Os (P63/mmc), +0.8% biaxial strain in the (0001) plane | r²SCAN | basal-plane ρe-ph at room temperature 9.417 μΩ-cm | c-axis electron-phonon resistivity at room temperature 5.811 μΩ-cm | λep 0.452 | electron mean free path at room temperature 7.891 nm; vs expt.: unstrained Os (P63/mmc): resistivity 8.1 μΩ cm (polycrystal, 273 K, handbook value), electron–phonon coupling constant 0.39 (empirical, from tunnelling, Tc and specific heat); unstrained Os (hexagonal, P63/mmc): resistivity 9.5 μΩ cm (298 K)
WNbSi4 (P4/mmm, no. 123) | GGA-PBE | mean atomic volume 14 Å³ per atom
TiTaSi4 (F222, no. 22), Al dopant on a Si site (14-fold site), 1/24 substitution | GGA-PBEsol | substitutional energy 0.3 eV
InF3 (R-3c, no. 167) | HSE | mean atomic volume 16 Å³ per atom; vs expt.: volume 15.19 Å³/atom (diffraction)